DFT results

Ba2MgPd (space group R3m)
functional: r²SCAN+rVV10
asymmetry parameter of the electric field gradient at Mg: 0.00
asymmetry parameter of the electric field gradient at Pd: 0.00

Na4NiI6F (space group Cm)
functional: r²SCAN+U+rVV10
average atomic basin volume of sodium from Bader analysis: 10.3 Å³
average atomic basin volume of nickel from Bader analysis: 12.8 Å³
average atomic basin volume of iodine from Bader analysis: 49.3 Å³
average atomic basin volume of fluorine from Bader analysis: 19.9 Å³

RbScCr2O8 (space group C2/m), free holes
functional: HSE06 + SOC
Seebeck coefficient at 900 K and a carrier concentration of 1e+18 cm⁻³: 792 μV K⁻¹
Seebeck coefficient at 900 K and a carrier concentration of 1e+19 cm⁻³: 593 μV K⁻¹
Seebeck coefficient at 900 K and a carrier concentration of 1e+20 cm⁻³: 395 μV K⁻¹
Seebeck coefficient at 900 K and a carrier concentration of 1e+21 cm⁻³: 200 μV K⁻¹

Ca7Bi3O2 (space group Cmmm)
functional: r²SCAN+rVV10
density of states at the Fermi energy: 0.32 per eV per atom

β-Pb3V2O8
functional: DFT-r2SCAN
energy spacing of the two uppermost valence bands: 0.00 eV

Co3O4 (space group Fd-3m), T = 300 K
functional: r²SCAN+U
median MFP of heat-carrying phonons: 190 nm
median phonon group velocity (heat-carrying modes): 4.0 km/s
median relaxation time of heat-carrying phonons: 46 ps

MoAu2 (space group C2/c)
functional: DFT-PBEsol
average DOS within approximately ±0.2 eV of the Fermi level: 0.958 states/eV per atom
intraband plasma frequency ωp (isotropic average): 3.471 eV
ρ × λ (directional average): 12.21 10⁻¹⁶ Ω m²

BeTe (space group R-3m), T = 600 K
functional: r²SCAN+rVV10
frequency at 50% cumulative lattice thermal conductivity for 100 nm grains: 69 1/cm
frequency at 90% cumulative lattice thermal conductivity for 100 nm grains: 107 1/cm

Pb3SnS4 (space group C2/m)
functional: SevenNet-l3i5 (machine-learned potential)
frequency of the lowest Γ-point optical mode (negative values denote imaginary frequencies): -29.95 1/cm

Nb3Sb3O13 (space group Cm)
functional: DFT-HSE06
ΔEf: -2.1 eV atom⁻¹

C18H54B2P2Si4 (space group P-1)
functional: r²SCAN+rVV10
stiffness matrix element C24: -1.6 GPa
stiffness matrix element C25: 0.9 GPa
stiffness matrix element C26: 2.0 GPa
stiffness matrix element C34: -3.7 GPa
stiffness matrix element C35: 3.6 GPa
stiffness matrix element C36: -2.3 GPa

Cs3Pa3US8 (space group R-3m)
functional: DFT-HSE06
computed electronic band gap: 0.0 eV

LaYAu2 (space group P4/mmm)
functional: DFT-r2SCAN
imaginary part of the dielectric constant due to interband transitions at 3 eV: 4.4
imaginary part of the dielectric constant due to interband transitions at 5 eV: 9.0

RhSn/4H-SiC(0001) metal-semiconductor junction
functional: r²SCAN with HSE06 band edges
remark: this method failed its lab check
n-type Schottky barrier: 1.40 eV
p-type Schottky barrier: 1.73 eV

Tl3SBr (space group C2/m)
functional: r²SCAN+rVV10
energy spacing of the two uppermost valence bands: 0.28 eV

BiSc3Te2 (space group I4/mmm)
functional: DFT-r2SCAN
electron–phonon coupling constant λ: 0.56
proportion of the total e-ph coupling strength λ carried by the three lowest-lying branches: 28 %
critical temperature for superconductivity: 1.5 K
Tc^aniso: 4.1 K
McMillan Tc: 1.7 K
superconducting transition temperature from the Allen–Dynes formula: 1.8 K

bixbyite Y2O3, N_{O}-V_{O} complex
functional: DFT-r2SCAN
remark: N_O–v_O(+5) may not be converged
(+5/+4) transition level above the valence band: -0.38 eV

CsLaSiO4 (space group P21/m)
functional: DFT-r2SCAN
energy above the convex hull: 26 meV/atom
cohesive energy: 6.06 eV atom⁻¹
ρ: 4.62 g/cc

Pt7Cu (space group Fm-3m)
functional: N12-SX
computed electronic band gap: 0.0 eV

FeReF6 (space group C2/m)
functional: DFT-HSE06
computed direct gap Eg^dir: 3.98 eV

YScAl2N4 (space group C2/m), +1.5% biaxial strain in the (001) plane
functional: DFT-PBEsol
volume: 11 A^3/atom

SrBiGaO4 (space group Cmcm)
functional: DFT-r2SCAN
first-order pressure coefficient of the electronic gap: -8.2 meV/GPa
computed hydrostatic deformation potential of the gap (dE_g/dlnV): 0.62 eV
computed dE_g^dir/d ln V: 0.95 eV
K: 76.1 GPa

Nd7Pt3 (space group P63mc)
functional: DFT-r2SCAN
average net Bader charge per Nd atom: 0.95 e
average net Bader charge per Pt atom: -2.21 e

ScIn2Te2S2 (space group Cm)
functional: PET-OMAD-S (machine-learned potential)
remark: without LO-TO splitting
highest optical phonon frequency at Γ: 272 1/cm

C10H26Co3N4O20P4 (space group P-1)
functional: DFT-HSE06
maximum absolute local magnetic moment on Co (atomic-sphere integration): 2.64 μ_B

K2PdAs2 (space group Cmcm)
functional: r²SCAN + SOC
remark: The undoped crystal's own electrons and holes change the coefficient by 10 μV/K or more up to 10¹⁸ per cm³ at 600 K and up to 10¹⁹ at 900 K, and the second set's often at heavier doping and lower temperature too. Those values hang on the gap, and on giving electrons and holes the same relaxation time. r2SCAN usually makes a gap too narrow. HSE06 gives these bands a gap of 1.53 eV
intrinsic a-axis thermopower at 600 K: -876 μV K⁻¹
intrinsic a-axis thermopower at 900 K: -640 μV K⁻¹
intrinsic Sbb(600 K): -369 μV K⁻¹
intrinsic Sbb(900 K): -372 μV K⁻¹
Seebeck tensor component Scc at 600 K without doping: 748 μV K⁻¹
Seebeck tensor component Scc at 900 K without doping: 522 μV K⁻¹

SrAuBi (space group P6_3mc)
functional: SevenNet-0 (machine-learned potential)
remark: doubtful
volume: 31 A^3/atom
lab value: SrAuBi (P63/mmc): volume 28.80 Å³/atom (diffraction)

beta-AgVO3 (space group Cm)
functional: r²SCAN with HSE06 band edges
n-type doping limit (E_CBM − EF): 0.78 eV

Ba2GeTe2Se2 (space group P2_1/m), F_{Se} defect
functional: r²SCAN+rVV10 with HSE06 band edges
remark: further charges may be stable
(+1/−1) transition level above the valence band: 0.93 eV
(+1/−1) transition level below the conduction band: 0.62 eV

YBO3 (space group Cmcm), negative charge carriers (e⁻)
functional: HSE06 + SOC
Seebeck coefficient at 900 K and a carrier concentration of 1e+18 cm⁻³: -771 μV K⁻¹
Seebeck coefficient at 900 K and a carrier concentration of 1e+19 cm⁻³: -573 μV K⁻¹
Seebeck coefficient at 900 K and a carrier concentration of 1e+20 cm⁻³: -375 μV K⁻¹
Seebeck coefficient at 900 K and a carrier concentration of 1e+21 cm⁻³: -184 μV K⁻¹

Fm-3m MgO(100) on I-42m Cu2CdGeTe4(001), fit 2
functional: r²SCAN+rVV10 with HSE06 band edges
hole barrier from MgO into Cu2CdGeTe4: -2.74 eV
electron barrier from Cu2CdGeTe4 into MgO: 3.43 eV

Sn3S4 (space group R-3m), holes
functional: HSE06 + SOC
Seebeck coefficient at 900 K and a carrier concentration of 1e+18 cm⁻³: 7 μV K⁻¹
Seebeck coefficient at 900 K and a carrier concentration of 1e+19 cm⁻³: 7 μV K⁻¹
Seebeck coefficient at 900 K and a carrier concentration of 1e+20 cm⁻³: 8 μV K⁻¹
Seebeck coefficient at 900 K and a carrier concentration of 1e+21 cm⁻³: 16 μV K⁻¹